Calculated properties

hexagonal CaAgAl intermetallic (space group P-6m2) was studied in r²SCAN, where its n(Ag 4d) per atom summed over filled states equals 9.8, its E_F-referenced center of mass of the occupied Ag 4d partial DOS equals -5.08 eV, its n(Al 3p) per atom summed over filled states equals 2.9 and its E_F-referenced center of mass of the occupied Al 3p partial DOS equals -1.66 eV. Within HSE, tetragonal CaCe2Se2F4 (space group I4/mmm) is found to have a calculated min. direct gap of 2.02 eV. monoclinic Li3MnFeO6 (lithium manganese iron oxide) (space group C2) was studied in r²SCAN+U, where its manganese site moment equals 2.57 Bohr magnetons and its iron site moment equals -2.68 Bohr magnetons. Within r²SCAN+rVV10, trigonal ScMnInBi3 intermetallic (space group P-3m1) is found to have a total magnetic moment per atom of 0.00 μB/atom. Within r²SCAN, ZnAl2SeS3 (space group P1) (at 600 K) is found to have a force from third-order IFCs as % of that from second-order IFCs at classical thermal displacements of 24, a percentage contribution of four-phonon processes to the scattering of heat-carrying phonons of 12 and a coherences' conductivity κ_C as a percentage of total lattice thermal conductivity of 2. Within r²SCAN, orthorhombic BaAgAuS2 (barium silver gold sulfide) (space group Cmme) is found to have a one-dimensional r.m.s. amplitude of vibration of silver atoms at 0 K of 0.053 Å, a one-dimensional r.m.s. amplitude of vibration of barium atoms at 0 K of 0.045 Å, a one-dimensional r.m.s. amplitude of vibration of gold atoms at 0 K of 0.041 Å and a one-dimensional r.m.s. amplitude of vibration of sulfur atoms at 0 K of 0.058 Å. Within r²SCAN, the (221) face of tetragonal Li2Zn3GeP4 (space group P-42m) (remark: may be polar) is found to have a surface energy of 0.74 J m⁻². Within r²SCAN, ScCr2Co (space group P4/nmm) is found to have a calculated band-gap energy of 0.00 eV. Ca2CdAs2 (space group Cmc21) was studied in r²SCAN+rVV10, where its V/N equals 25.1 Å3/atom. Measurements on Ca2CdAs2 (Cmc21) find a volume of 25.44 Å³/atom (296 K, diffraction). indium(III) nitride (-2.4% strain applied along the [11-20] axis) was studied in GGA-PBEsol (remark: without LO-TO splitting), where its ω_max(Γ) equals 569 cm⁻¹. In the lab, InN (F-43m) shows a highest zone-centre phonon of 457 cm⁻¹ (film, Raman scattering). Within r²SCAN, orthorhombic CaYZn10 intermetallic (space group Pmmm) is found to have a mean imaginary part of the interband dielectric function from 800 to 2500 nm of 28. aluminum fluoride (0001) on a CsS(011) substrate was studied in r²SCAN+rVV10, where its work of separation (WoS) equals 0.16 J m⁻², its minimum atom–atom distance between film and substrate equals 3.15 Å and its interfacial dipole equals 1.19 eV. tetragonal BaMg2PtGa intermetallic (space group P4/mmm) was studied in r²SCAN, where its heat of formation equals -0.56 eV/atom. Within r²SCAN+rVV10 with HSE06 band edges, Fm-3m HfN(100) on R-3 BaSnF6(10-10) (remark: this method failed a lab check: a barrier's change between two metals on one substrate) is found to have a Schottky barrier Φ_n of 0.210 eV and a Schottky barrier Φ_p of 7.54 eV. trigonal Ga3PAsSb (space group P3m1) (-1% strain applied along the [0001] axis) was studied in PET-MAD-S 1.6 (machine-learned potential), where its V/N equals 23.7 Å3/atom. Within TM, a neutral Sb vacancy (7-fold site) in monoclinic MnSb4Se7 (space group C2/m) (simulation box of 36 atoms) (remark: not the ground state) is found to have a cell spin magnetic moment of 12.01 Bohr magnetons and a maximum site-projected spin moment of 4.054 Bohr magnetons. Within r²SCAN, Y2Pt4Ga3Sn (space group P-4m2) is found to have a single-crystal elastic constant C11 of 175 GPa, a single-crystal elastic constant C12 of 110 GPa, a single-crystal elastic constant C13 of 129 GPa, a single-crystal elastic constant C33 of 193 GPa, a single-crystal elastic constant C44 of 49.5 GPa and a single-crystal elastic constant C66 of 60.7 GPa. Within r²SCAN+rVV10, monoclinic C15H9NO3 (space group P21) is found to have a mean Bader effective charge Q_B of C of 0.06 e, a mean Bader effective charge Q_B of O of -0.72 e and a mean Bader effective charge Q_B of N of 0.37 e. Within r²SCAN+rVV10, a-SiBC (atomic ratio Si:B:C = 5:15:80, mass density 2.049 g cm⁻³) (remark: a learned potential made the glass; this method failed its lab check; its conductivities tend to be low) is found to have a thermal conductivity at 600 K from Allen-Feldman theory of 2.29 W/mK. Within Boltzmann equation in r²SCAN+rVV10, rhombohedral CsKAs (cesium potassium arsenide) (space group R-3m) (temperature: 300) is found to have a mean phonon thermal conductivity κ_ph at 300 K calculated using r2SCAN with van der Waals corrections of 0.58 W/mK, a 300 K lattice thermal conductivity (LTC) in the lowest-κ direction from r2SCAN Boltzmann transport calculations of 0.56 W/mK, a κ_ph anisotropy ratio (max/min, 300 K, r2SCAN-BTE) of 1.06, a mean phonon Γ/ω at 300 K (r2SCAN BTE) of 5.53 % and a fraction of the phonon thermal conductivity carried by interband tunneling at 300 K (r2SCAN BTE) of 21.29 %. Within r²SCAN+U, triclinic MgVP2O7 (space group P-1) is found to have an average Bader volume per Mg atom of 5.4 Å3, an average Bader volume per V atom of 10.6 Å3, an average Bader volume per P atom of 2.7 Å3 and an average Bader volume per O atom of 14.3 Å3. ScMnCo2 (space group Fm-3m) was studied in r²SCAN, where its K_0 equals 143 GPa. trigonal CoNi3Cu2 intermetallic (space group P-3m1) was studied in r²SCAN, where its K_0 equals 195 GPa. Within HSE, wurtsalt ZnZrN2 (space group P3m1) is found to have a total magnetic moment per atom of 0.00 μB/atom.